{"formula": "Sc4O4SeS", "sg": "P2/m", "xc": "HSE06 hybrid DFT", "calculated band gap [eV]": 2.59}
{"formula": "RhSn2", "sg": "Cmce", "xc": "r2SCAN meta-GGA", "calculated density [g/cm³]": 9.19, "energy relative to competing phases [meV atom⁻¹]": -34, "cohesive energy Ec [eV/atom]": 4.39, "D(EF) [per eV per atom]": 0.29, "experiment": "RhSn2 (CoGe2 type): density = 9.39 g/cm³ (low-temperature form)"}
{"formula": "NaPF6 (sodium hexafluorophosphate)", "sg": "Fm-3m", "case": "+3% biaxial strain in the (001) plane", "xc": "CHGNet 0.3.0 (machine-learned potential)", "total energy per atom referenced to zero strain [meV atom⁻¹]": 3.940, "average in-plane stress (tensile positive) [GPa]": 1.272}
{"formula": "orthoenstatite magnesium metasilicate", "xc": "r2SCAN meta-GGA", "remark": "without LO-TO splitting", "highest phonon wavenumber at q = 0 (without LO–TO splitting) [1/cm]": 1150, "experiment": "highest zone-centre phonon = 1152 cm⁻¹ (60 K, polarised infrared reflectance)"}
{"formula": "LiNCO", "sg": "R3m", "xc": "r2SCAN meta-GGA", "calculated density [g/cm³]": 1.918, "mean nearest-neighbour distance [Å]": 1.435, "lattice parameter a [Å]": 3.212, "lattice parameter c [Å]": 14.23, "mean distance between the lithium site and the 6 closest atoms [Å]": 2.193}
{"formula": "FeMnF6", "sg": "P2_1/c", "xc": "DFT (PBE)", "volume per atom [Å^3/atom]": 13.5}
{"formula": "ReO3 (rhenium trioxide)", "sg": "P6/mmm", "xc": "r2SCAN meta-GGA", "formation energy from the elements [eV/atom]": -1.69, "experiment": "ReO3 (Pm-3m): formation enthalpy = -611.3 kJ/mol (298 K)"}
{"formula": "MnK2O3", "sg": "P-1", "xc": "r²SCAN+U", "calculated density [g/cm³]": 3.46, "experiment": "MnK2O3 (phase not stated): density = 3.071 g/cm³ (298 K)"}
{"formula": "TcTiB4", "sg": "Immm", "xc": "r2SCAN meta-GGA", "volume per atom [Å^3/atom]": 8.4}
{"formula": "Ti2ZnMgO6", "sg": "R3", "xc": "r2SCAN meta-GGA", "remark": "the crystal is unstable", "−ΔE_rxn with Si(s) [eV per Si atom]": 2.50}
{"formula": "BaGeB2O6", "sg": "P1", "xc": "HSE06 hybrid DFT", "calculated Eg (direct) [eV]": 6.64}
{"formula": "CoBiF6", "sg": "P4_2/mcm", "case": "double counting: following, kelvin: 600", "xc": "PBEsol+DMFT at 600 K, paramagnetic", "DMFT-calculated electronic gap of the paramagnet [eV]": 3.5, "DMFT long-time local moment along one axis in the paramagnetic state, maximum over sites [μ_B]": 3.8, "largest equal-time local moment along one axis in DMFT [μ_B]": 3.83}
{"formula": "PdAuSiSb", "sg": "P3m1", "xc": "PET-OMAD-S (machine-learned potential)", "volume per atom [Å^3/atom]": 19.0}
{"formula": "Al2GaP2As(11-20)", "sg": "P3m1", "case": "3.9 Å film", "xc": "HSE06@PBE", "calculated minimum direct band gap [eV]": 2.866}
{"formula": "Ga2InPAs2", "sg": "I-4m2", "xc": "DFT-LDA", "calculated minimum direct band gap [eV]": 0.323}
{"formula": "TaLiNa2S4", "sg": "I-42m", "xc": "r²SCAN, of the electrons alone, at long wavelengths", "optical index n": 2.162, "birefringence": 0.059}